Computed values

With r2SCAN+rVV10, we obtain for glassy Hf₀.₅₄Sc₀.₄₆OxNy (N/(N+O) = 0.5) (remark: a learned potential made the glass) a harmonic heat capacity (100 K) of 0.133 J/(g K), a harmonic heat capacity (150 K) of 0.204 J/(g K), a harmonic heat capacity (200 K) of 0.259 J/(g K), a harmonic heat capacity (250 K) of 0.300 J/(g K), a harmonic heat capacity (300 K) of 0.330 J/(g K) and a harmonic heat capacity (400 K) of 0.369 J/(g K). With r2SCAN+SOC, we obtain for CaLaAsS [R3m] a valence spin splitting of 0.00 meV, a conduction spin splitting of 0.00 meV and a conduction spin splitting coefficient α of 0.13 eV Å. With r²SCAN, we obtain for MgPt₉Sn₂ [#123] a states at Fermi level with spin-orbit coupling of 0.49 per eV per atom. Calculations on MgAg5 [Cmmm] with r²SCAN yield a resistivity times mean free path along worst axis of 10.0 ×10⁻¹⁶ Ω m². With HSE06+SOC, we obtain for the junction between In₀.₉₃₇₅Ga₀.₀₆₂₅As₀.₅P₀.₅ and InP (substrate: InP(001)) an electron barrier from the first layer into the second of 0.232 eV, a hole barrier from the first layer into the second of 0.298 eV, a calculated first layer's gap of 0.854 eV and a calculated second layer's gap of 1.384 eV. With r2SCAN+rVV10 shifted to the HSE06 gap, we obtain for C₁₆H₁₂F₃NO₂ [#2] a calculated onset above band gap of 0.00 eV, an onset of direct absorption at 10 per μm of 4.25 eV, a direct absorption at 589 nm of 0.00 per μm and an efficiency of an ideal solar cell 0.5 μm thick by direct absorption of 8.8 %. With r²SCAN, we obtain for columbite-type magnesium metavanadate [#60] an energy above hull of 21 meV/atom, a cohesive energy of 5.78 eV/atom and a density of 4.07 g/cm³. With r2SCAN with HSE06 band edges, we obtain for Fe_In in praseodymium indate perovskite (remark: 4f levels left out) a transition level above valence band (+2/+1) of 1.10 eV, a transition level below conduction band (+2/+1) of 3.10 eV, a transition level above valence band (+1/0) of 1.39 eV, a transition level below conduction band (+1/0) of 2.82 eV and a transition level above valence band (0/-1) of 3.41 eV. Calculations on the IrO₂(110) (P4₂/mnm)/CuPN₂(101) (I-42d) interface with r2SCAN+rVV10 yield a shortest distance across of 1.46 Å and an interface dipole of 0.97 eV. With r2SCAN+U+rVV10, we obtain for Tl₃Mn₂PdCl₉ [#164] an energy above hull of 27 meV/atom, a density of 5.19 g/cm³ and a formation energy with spin-orbit coupling of -1.212 eV/atom. Calculations on electrons in ScInO₃ [#194] with r2SCAN+SOC yield a highest power factor over relaxation time (300 K) of 2.3 ×10¹⁰ W/(m K² s), a highest power factor over relaxation time (600 K) of 6.5 ×10¹⁰ W/(m K² s) and a highest power factor over relaxation time (900 K) of 12 ×10¹⁰ W/(m K² s). Calculations on ScPuS₃ [#62] with r²SCAN yield an energy above hull of 11 meV/atom, a cohesive energy of 5.40 eV/atom, a density of 5.83 g/cm³ and a formation energy with spin-orbit coupling of -2.157 eV/atom. Calculations on the (20-1) facet of quadruple perovskite BiMn₇O₁₂ [#8] (terminated by 2 O, with O and 3 Mn beneath and, on the other side, terminated by 2 O, with Mn₄O beneath) with r²SCAN yield a mean surface energy of 0.99 J/m² and a mean tensile surface stress averaged over directions of 3.0 N/m. Calculations on HfSe [I41md] with r²SCAN yield a reflectance (450 nm) of 43 %, a reflectance (550 nm) of 46 %, a reflectance (633 nm) of 46 % and a reflectance (650 nm) of 47 %. With B3LYP+SOC, we obtain for Cu₂MgO₄ [#141] a calculated smallest direct gap of 2.963 eV. With r²SCAN, we obtain for MnRh16Pt7 [Cm] a magnetic moment of 0.0 μB/atom. With r²SCAN, we obtain for CsTl₂MgF₅ [#71] an electron effective mass of 0.65 m_e. With r²SCAN, we obtain for YNi₄Sn₁₂ [#204] a calculated band gap with spin-orbit coupling of 0.00 eV. Calculations on Ca₂Cu [#62] with r2SCAN+rVV10 yield an exfoliation energy of 61.5 meV/Å², an exfoliation energy of 256 meV/atom, a layer states at Fermi level of 0.63 per eV per atom, a layer work function of 3.01 eV and a layer thickness between outermost nuclei of 4.72 Å. With HSE, we obtain for LaScTeO₆ [#163] a calculated band gap of 5.3 eV. With HSE, we obtain for Zr₅Mo [#2] a calculated band gap of 0.0 eV. Experiment gives GdAlO3 (Pnma) a Néel temperature of 3.87 K and a Curie-Weiss temperature of -4.8 K. With r²SCAN, we obtain for gadolinium aluminate [#74] a Neel temperature of 6.9 K, a mean field temperature of 9.3 K, a Curie Weiss temperature of -6.9 K, a magnon bandwidth of 0.74 meV, a fastest magnon speed of 0.26 km/s and a slowest magnon speed of 0.18 km/s. Calculations on Ba₂Pd₄ZnAs₃ [#115] with r²SCAN yield a unscreened plasma energy of free electrons of 3.78 eV, a least unscreened plasma energy over polarisations of 2.31 eV, a lowest plasmon of 12.40 eV, a plasmonic quality −ε1/ε2 at 633 nm of 0.66, a sunlight absorbed by an opaque piece of 46 % and a daylight through a 10 nm film of 53 %. With r²SCAN, we obtain for Pd5Zn2Sb [Fmm2] a reflectance (450 nm) of 53 %, a reflectance (550 nm) of 56 %, a reflectance (633 nm) of 61 % and a reflectance (650 nm) of 62 %. With r²SCAN, we obtain for IrPt₄ [#166] an interband ε2 (3 eV) of 11 and an interband ε2 (5 eV) of 4.6. Calculations on Zr₂PTe₂ [#166] with r2SCAN+rVV10 yield an electrons per atom (filled shells, Zr 4d) of 3.1, a band centre from the Fermi level (filled shells, Zr 4d) of -2.88 eV, an electrons per atom (filled shells, P 3p) of 3.8, a band centre from the Fermi level (filled shells, P 3p) of -4.02 eV, an electrons per atom (filled shells, Te 5s) of 1.8 and a band centre from the Fermi level (filled shells, Te 5s) of -10.94 eV. With r²SCAN, we obtain for W₂Mo₁₃ [#2] a states at the Fermi level per eV per atom of its element (W 5d) of 0.39 and a states at the Fermi level per eV per atom of its element (Mo 4d) of 0.47. Calculations on aluminium niobate [#30] with r²SCAN yield a largest longitudinal e of 1.25 C/m², a largest longitudinal d of 9.5 pC/N, a largest shear d of 22.2 pC/N, a size of hydrostatic d of 1.1 pC/N, a largest longitudinal g of 43.8 mV m/N and a largest thickness coupling k2 of 2.3 %. Calculations on Sc₃Cu₉Ga₂ [#71] with r²SCAN yield an absorption of a small sphere in water (400 to 700 nm) of 23 μm²/μm³ and an absorption of a small sphere in water (700 to 1350 nm) of 4.0 μm²/μm³. Calculations on TiRhAg2Al8 [P422] with GGA-PBEsol yield a lowest optical phonon at the zone centre (negative if imaginary) of -33.53 cm⁻¹. Calculations on the (100) surface of ZnMnAl4Se8 [P-4] (ending in 2 Se (out of 3 Se) over MnAl2, from the bulk band edges) with r2SCAN+rVV10 yield a surface electron affinity of 4.3 eV. With r2SCAN+rVV10, we obtain for 2H-gadolinium diiodide a Neel temperature of 305 K, a mean field temperature of 709 K, a Curie Weiss temperature of 709 K and a magnon bandwidth of 74 meV.